DFT results

- AgAuTi in I4mm, tetragonal: HSE average volume per atom 17.0 Å3/atom
- Ge4Ir2Ni in C2/m, monoclinic: r²SCAN ⟨ε_2^inter⟩ (800–2500 nm) 23
- BaCu3F12Li4 in Im-3, cubic: r2SCAN+U energy above the convex hull 0.0 meV/atom, crystal density 4.54 g/cm³
- cubic magnesium sulfide (100) covered by orthorhombic Gd3NbO7(010): r2SCAN+rVV10 with HSE06 band edges (remark: 4f levels left out) valence band offset of the film with respect to the substrate -0.165 eV, conduction band offset of the film with respect to the substrate 0.260 eV
- ClF2Gd in Cmcm, orthorhombic: HSE computed minimum direct band gap 6.55 eV
- Al3CuIr2Y3 in P-62m, hexagonal: HSE electronic density of states near the Fermi level (within about 0.2 eV) 0.417 states/eV per atom
- CoGa5Ir6 in Immm, orthorhombic: r2SCAN + SOC Co orbital moment for magnetization along the a axis 0.089 Bohr magnetons, Co orbital moment for magnetization along the c axis 0.091 Bohr magnetons
- SrYPt10 in Pmmm: r²SCAN Sr-site V_zz 6.97 ×10²¹ V/m², η of the EFG at Sr 0.00, magnitude of the Sr quadrupole coupling constant 51.4 MHz, highest nuclear quadrupole resonance frequency of strontium 8.57 MHz, Y-site V_zz 10.2 ×10²¹ V/m², η of the EFG at Y 0.09
- Ba3Cu3Si2 in R-3m, rhombohedral: r²SCAN ⟨ε_2^inter⟩ (800–2500 nm) 14
- Cr2O3 in R-3c, at 600 K: r2SCAN+U cutoff frequency for 50% of the phonon heat transport 122 1/cm, cutoff frequency for 90% of the phonon heat transport 288 1/cm
- Na2CuP4O12 in C2/c: HSE largest sphere-integrated Cu moment magnitude 0.80 Bohr magnetons
- cubic V3Sn(111)/hexagonal YGa2(0001) interface: r2SCAN+rVV10 ideal work of separation (W_sep) 3.90 J/m^2, smallest cross-interface atomic separation 2.62 Å, contact potential across the interface -0.346 eV
- Be2PoTe in I-42d, tetragonal: HSE06+D3 average volume per atom 22.4 Å3/atom
- Ag2Mg9Sr in I4_1/amd, tetragonal: r²SCAN intraband plasma frequency 3.75 eV, rms Fermi velocity ⟨v_F²⟩^(1/2) 5.15 ×10⁵ m/s, interconnect figure of merit ρλ 19.6 ×10⁻¹⁶ Ω m², minimum plasma energy ħω_p 2.89 eV, largest principal plasma frequency 4.12 eV, resistivity × MFP along the best axis 16.8 ×10⁻¹⁶ Ω m²
- RbLiCuBr4 in P-1: r2SCAN+rVV10 shifted to the HSE06 gap n (λ = 589 nm, E at 35° to c) 2.18, refractive index n at 35° from [100] (λ = 589 nm) 2.31, index of refraction at 589 nm along a principal axis tilted 39° from b 2.52
- BGSe (BaGa4Se7) in Pmn2_1, orthorhombic: r2SCAN+rVV10 hole effective mass along the b axis 0.48 m_e, a-axis hole mass m_h,a 5.1 m_e, m_h* along c 7.0 m_e
- AlGa7P8 in F-43m, cubic: r²SCAN Frohlich parameter (hole) 0.23, Fröhlich α for electrons 0.21
- ilmenite nickel titanium trioxide, -1.5% uniaxial strain along [0001], other dimensions held: SCAN+rVV10 (remark: not the ground state) net magnetic moment μ 0.40 μB per atom [expt.: unstrained NiTiO3 (R-3): saturation moment per atom = 0.446 μB (in a saturating field, 1.5 K, pulsed-field magnetisation)]
- La6ZnIn in I4/mmm: r²SCAN ⟨q_Bader⟩(La) 0.45 e, ⟨q_Bader⟩(Zn) -1.17 e, ⟨q_Bader⟩(In) -1.54 e
- NiAlIO6 in P42nm: r²SCAN energy above the convex hull 0.0 meV/atom, cohesive energy per atom 4.30 eV/atom, crystal density 5.67 g/cm³, formation enthalpy with spin-orbit coupling -1.338 eV/atom
- half-Heusler ErNiSb: HSE σ/τ at zero doping and T = 300 K 0.0017 ×10¹⁸ per Ω m s, σ/τ at zero doping and T = 600 K 0.26 ×10¹⁸ per Ω m s, σ/τ at zero doping and T = 900 K 1.7 ×10¹⁸ per Ω m s
- Bi2O2S3Sr2 in C2/m, monoclinic, p-type conduction: r2SCAN + SOC thermoelectric power (TEP) at 600 K with doping of 1e+18 per cubic centimetre 568 μV K⁻¹, thermoelectric power (TEP) at 600 K with doping of 1e+19 per cubic centimetre 373 μV K⁻¹, thermoelectric power (TEP) at 600 K with doping of 1e+20 per cubic centimetre 199 μV K⁻¹, thermoelectric power (TEP) at 600 K with doping of 1e+21 per cubic centimetre 76 μV K⁻¹
- gadolinium orthoaluminate (GdAlO3) in R-3c, rhombohedral: r2SCAN and HSE06 wavenumber of the highest-lying longitudinal polar phonon 776 1/cm
- barite-type barium chromate(VI): LDA (remark: doubtful: it includes the strain energy of another functional's geometry) formation energy -2.80 eV/atom [expt.: formation enthalpy = -342.2 kcal/mol (298 K)]
- BrClO6Tl2 in R3m, rhombohedral: MACE-MPA-0 (machine-learned potential) (remark: doubtful: it relaxed to a cell whose proportions differ from the given one's by over 8%) second-order elastic constant C44 6.25 GPa, highest Γ-point phonon frequency of the simulation cell 876.2 1/cm, ν_H 0.322, longitudinal wave speed c_L in a polycrystal 2.304 km s⁻¹, isotropic aggregate V_S 1.181 km s⁻¹, Debye temperature derived from elastic moduli 145.0 K
- P3ScSr3 in P2_1/c, monoclinic, native Sc interstitial: r2SCAN+rVV10 with HSE06 band edges (remark: further charges may be stable) E(3+/2+) - E_VBM 1.27 eV, E_CBM - E(3+/2+) 1.08 eV, E(2+/+) - E_VBM 1.81 eV, E_CBM - E(2+/+) 0.54 eV
- Ca3GeNi3 in Cmcm, orthorhombic: r²SCAN unscreened Drude plasma frequency ħω_p 3.04 eV, smallest principal Drude plasma energy ħω_p 1.81 eV, lowest plasmon excitation energy 12.25 eV, plasmonic quality factor −ε_1/ε_2 at 633 nm 0.33, solar absorptance of an opaque sample 41 %, fraction of daylight transmitted by a 10-nm-thick film 35 %
- orpiment (As2S3) in P21/c, N on S's site, site 4e at 0.39 0.62 0.9, in the growth that favours it most: r2SCAN+rVV10 with HSE06 band edges defect formation energy at mid-gap 2.47 eV
- AuLa4Pd7 in P-1, triclinic: r²SCAN Au 5d PDOS per atom integrated over occupied states 9.6, occupied Au 5d band center relative to the Fermi level -5.11 eV
- aluminium tetraoxycarbide (Al4CO4) in Cmc2_1, orthorhombic: r²SCAN a-axis hole mass m_h,a 5.5 m_e, m_h* along c 11 m_e, hole effective mass along the b axis 16 m_e
- monoclinic zirconium(IV) oxide in P2_1/c, monoclinic, oxygen divacancy: r²SCAN E(4+/3+) - E_VBM 2.45 eV, E(3+/2+) - E_VBM 2.74 eV, E(2+/+) - E_VBM 3.02 eV, E(+/0) - E_VBM 3.37 eV, E(0/-) - E_VBM 3.95 eV, E(-/2-) - E_VBM 4.16 eV
- cesium ruthenate(VI) (Cs2RuO4) in Pnma, orthorhombic: r²SCAN root mean square displacement (RMSD) of Cs along the crystallographic a axis at 298 K 0.147 Å, b-axis RMS displacement of Cs at 298 K 0.166 Å, root mean square atomic displacement (Cs, ∥ c, 298 K) 0.162 Å, root mean square displacement (RMSD) of Ru along the crystallographic a axis at 298 K 0.124 Å, b-axis RMS displacement of Ru at 298 K 0.134 Å, root mean square atomic displacement (Ru, ∥ c, 298 K) 0.127 Å